{"formula": "Mo5As4", "sg": "I4/m", "xc": "r2SCAN", "magnetization M [μ_B/atom]": 0.00}
{"formula": "NiPt", "sg": "P-3m1", "experimental value": "Ni0.5Pt0.5 (alloy, Fm-3m): saturation moment per atom = 0.22 μB (average moment per atom)", "xc": "r2SCAN", "remark": "the magnetic order is undecided", "magnetization M [μ_B/atom]": 0.00}
{"formula": "Ca2YbBN3", "sg": "P4/mmm", "xc": "r2SCAN", "magnetization M [μ_B/atom]": 0.00}
{"formula": "ZrMn₆Ge₆", "sg": "Immm", "xc": "r2SCAN", "magnetization M [μ_B/atom]": 1.05}
{"formula": "ZrTi3C2", "sg": "P-3m1", "xc": "r2SCAN", "magnetization M [μ_B/atom]": 0.07}
{"formula": "CePuAl4", "sg": "F-43m", "xc": "r2SCAN", "magnetization M [μ_B/atom]": 1.16}
{"formula": "GaSi₃", "sg": "P3", "xc": "r2SCAN", "magnetization M [μ_B/atom]": 0.00}
{"formula": "Ti₂O₂N", "sg": "C2/m", "xc": "PBEsol", "magnetization M [μ_B/atom]": 0.00}
{"formula": "Fe₄CoGa₅", "sg": "P4/mmm", "xc": "v2-sregTM", "magnetization M [μ_B/atom]": 0.23}
{"formula": "Pa₂F₉", "sg": "I4̄3m", "xc": "r2SCAN", "magnetization M [μ_B/atom]": 0.00}
{"formula": "Hg₂NpO₄", "sg": "C2/c", "xc": "r2SCAN+rVV10", "magnetization M [μ_B/atom]": 0.00}
{"formula": "LiIrF₆", "sg": "R3̄", "xc": "r2SCAN", "magnetization M [μ_B/atom]": 0.00}
{"formula": "Co₄Pd₂Ni(112̄0) surface", "sg": "R3m", "case": "6.4 Å thick film", "xc": "r2SCAN", "magnetization M [μ_B/atom]": 1.32}
{"formula": "V₂Ni₃Pt₄", "sg": "C2/m", "xc": "r2SCAN", "magnetization M [μ_B/atom]": 0.00}
{"formula": "TiNbAlC", "sg": "P63mc", "xc": "r2SCAN", "magnetization M [μ_B/atom]": 0.00}
{"formula": "SrBiCoSbO₆", "sg": "Ama2", "xc": "r2SCAN+U", "magnetization M [μ_B/atom]": 0.00}